Calculated properties

- Zr$_{4}$ZnSn (No. 97): hybrid DFT (HSE06) density of electronic states g(E) within roughly 0.2 eV on either side of the Fermi level 0.826 states/eV per atom
- Nb$_{5}$WCo$_{4}$ (No. 123), using the Nb$_{5}$WMo$_{4}$ cell parameters: DFT (r2SCAN) density of electronic states g(E) within roughly 0.2 eV on either side of the Fermi level 0.510 states/eV per atom, DOS spin polarization near E$_{F}$ 34.07 %, largest atomic spin magnetic moment 1.813 μ_B
- CaAu$_{2}$Al (No. 62), (100) surface, 7.5 Å thick layer: r2SCAN+SOC density of electronic states g(E) within roughly 0.2 eV on either side of the Fermi level 0.459 states/eV per atom
- Zr4N2SbS (P-6m2): TM density of electronic states g(E) within roughly 0.2 eV on either side of the Fermi level 0.398 states/eV per atom
- CrTiH5 (Immm): DFT (r2SCAN) density of electronic states g(E) within roughly 0.2 eV on either side of the Fermi level 0.237 states/eV per atom
- Ir$_{3}$Pb$_{4}$ (No. 166), using the Ir$_{3}$Sn$_{4}$ cell parameters: DFT (PBEsol) density of electronic states g(E) within roughly 0.2 eV on either side of the Fermi level 0.422 states/eV per atom
- Ca$_{2}$AgZn (No. 123): MS0 density of electronic states g(E) within roughly 0.2 eV on either side of the Fermi level 0.737 states/eV per atom
- RuNiCu (No. 99): HISS density of electronic states g(E) within roughly 0.2 eV on either side of the Fermi level 0.377 states/eV per atom, DOS spin polarization near E$_{F}$ -38.78 %, largest atomic spin magnetic moment 2.132 μ_B
- HfPt$_{2}$Cu (No. 123): DFT (LDA) density of electronic states g(E) within roughly 0.2 eV on either side of the Fermi level 0.588 states/eV per atom, avg. Fermi velocity v$_{F}$ 3.696 10⁵ m/s
- NbWTe4, sheet, +2% uniaxial strain in its plane, at right angles to a shortest lattice vector, other dimensions held: DFT (PBEsol) density of electronic states g(E) within roughly 0.2 eV on either side of the Fermi level 0.730 states/eV per atom, energy relative to the unstrained structure 3.563 meV/atom, uniaxial stress (tension positive) 1.616 N/m
- V2WSi2, (100) film, about 10 Å thick (on the ordered crystal's own axes), with Ta for the outermost V: DFT (PBEsol) density of electronic states g(E) within roughly 0.2 eV on either side of the Fermi level 0.669 states/eV per atom
- Ni$_{5}$GaP (No. 123): HSE12s+SOC density of electronic states g(E) within roughly 0.2 eV on either side of the Fermi level 0.101 states/eV per atom
- Fe$_{2}$Ni$_{3}$Ag (No. 123): MS1 density of electronic states g(E) within roughly 0.2 eV on either side of the Fermi level 0.705 states/eV per atom, DOS spin polarization near E$_{F}$ -58.69 %, largest atomic spin magnetic moment 2.883 μ_B
- Hf$_{2}$TiS$_{2}$Se$_{4}$ (No. 156), (0001)-plane biaxial strain: -4.5%, cell clamped out of plane: rVV10 density of electronic states g(E) within roughly 0.2 eV on either side of the Fermi level 0.208 states/eV per atom, energy relative to the unstrained structure 46.02 meV/atom, mean in-plane stress σ$_{∥}$ (positive = tensile) -7.399 GPa
- Cr$_{2}$GaC MAX phase (No. 194), uniaxial strain ∥ [0001]: +1%: DFT (PBEsol) density of electronic states g(E) within roughly 0.2 eV on either side of the Fermi level 0.816 states/eV per atom, energy relative to the unstrained structure 0.918 meV/atom, longitudinal stress in uniaxial tension (+) or compression (−) 2.796 GPa
- Cu6InSn (P-6m2): DFT (LDA) density of electronic states g(E) within roughly 0.2 eV on either side of the Fermi level 0.305 states/eV per atom
- fcc Pt, (111) in-plane biaxial strain of +1.5%: DFT (PBEsol) density of electronic states g(E) within roughly 0.2 eV on either side of the Fermi level 1.768 states/eV per atom, avg. Fermi velocity v$_{F}$ 4.290 10⁵ m/s, direction-averaged Drude plasma frequency 8.895 eV, in-plane Drude plasma frequency 8.666 eV, ω$_{p}$ ∥ c 9.337 eV, ρ$_{0λ}$ averaged over transport directions 3.552 10⁻¹⁶ Ω m² [experiment: unstrained Pt (Fm-3m): plasma energy = 5.15 eV (Drude fit by eye to infrared optical constants), plasma energy = 5.1 eV]
- BaCu$_{2}$AlS$_{4}$ (No. 121): DFT (PBEsol) density of electronic states g(E) within roughly 0.2 eV on either side of the Fermi level 0.458 states/eV per atom, Voigt–Reuss–Hill shear modulus 22.81 GPa, Hill-averaged Young's modulus 61.49 GPa, ν (Hill average) 0.348, longitudinal sound speed in the polycrystalline material 4.767 km s⁻¹, v$_{t}$ (polycrystal) 2.302 km s⁻¹
- Mn$_{2}$N (No. 194): DFT (LDA) density of electronic states g(E) within roughly 0.2 eV on either side of the Fermi level 0.854 states/eV per atom
- SrAuAs (No. 187): vdW-DF-cx density of electronic states g(E) within roughly 0.2 eV on either side of the Fermi level 0.157 states/eV per atom
- Co$_{5}$Ge (No. 65): DFT (LDA) density of electronic states g(E) within roughly 0.2 eV on either side of the Fermi level 1.357 states/eV per atom, DOS spin polarization near E$_{F}$ -18.37 %, largest atomic spin magnetic moment 1.172 μ_B
- Hf$_{2}$OsSi$_{2}$ (No. 12): DFT (r2SCAN) density of electronic states g(E) within roughly 0.2 eV on either side of the Fermi level 0.332 states/eV per atom
- Sn$_{2}$Mo$_{2}$CGe$_{3}$ (No. 25): DFT (PBEsol) density of electronic states g(E) within roughly 0.2 eV on either side of the Fermi level 0.690 states/eV per atom
- Sc$_{2}$Ru$_{3}$In (No. 65): LDA (VWN) density of electronic states g(E) within roughly 0.2 eV on either side of the Fermi level 0.968 states/eV per atom
- Hf$_{3}$Zr$_{2}$C$_{4}$N (No. 160), using the Hf$_{3}$V$_{2}$C$_{4}$N cell parameters: rMS-RPBEl density of electronic states g(E) within roughly 0.2 eV on either side of the Fermi level 0.150 states/eV per atom
- ZrAgSn (No. 216): DFT (r2SCAN) density of electronic states g(E) within roughly 0.2 eV on either side of the Fermi level 0.602 states/eV per atom, avg. Fermi velocity v$_{F}$ 4.726 10⁵ m/s, direction-averaged Drude plasma frequency 4.131 eV, ρ$_{0λ}$ averaged over transport directions 14.38 10⁻¹⁶ Ω m²
- TiRuIrSn (I-4m2): LDA (VWN) density of electronic states g(E) within roughly 0.2 eV on either side of the Fermi level 0.315 states/eV per atom, avg. Fermi velocity v$_{F}$ 5.908 10⁵ m/s
- ScSnO2 (R-3m), on the lattice of InSnO2: hybrid DFT (HSE06) density of electronic states g(E) within roughly 0.2 eV on either side of the Fermi level 0.111 states/eV per atom
- Ta$_{2}$AgPt$_{5}$ (No. 123): WC density of electronic states g(E) within roughly 0.2 eV on either side of the Fermi level 0.410 states/eV per atom
- Ba$_{4}$CaAg (No. 123): r2SCAN+SOC density of electronic states g(E) within roughly 0.2 eV on either side of the Fermi level 1.225 states/eV per atom
- InGa$_{2}$AsSb$_{2}$ (No. 156): BEEF-vdW density of electronic states g(E) within roughly 0.2 eV on either side of the Fermi level 0.093 states/eV per atom
- Zr2Ru (P-3m1), on the lattice of Ta2Ru: WC density of electronic states g(E) within roughly 0.2 eV on either side of the Fermi level 1.072 states/eV per atom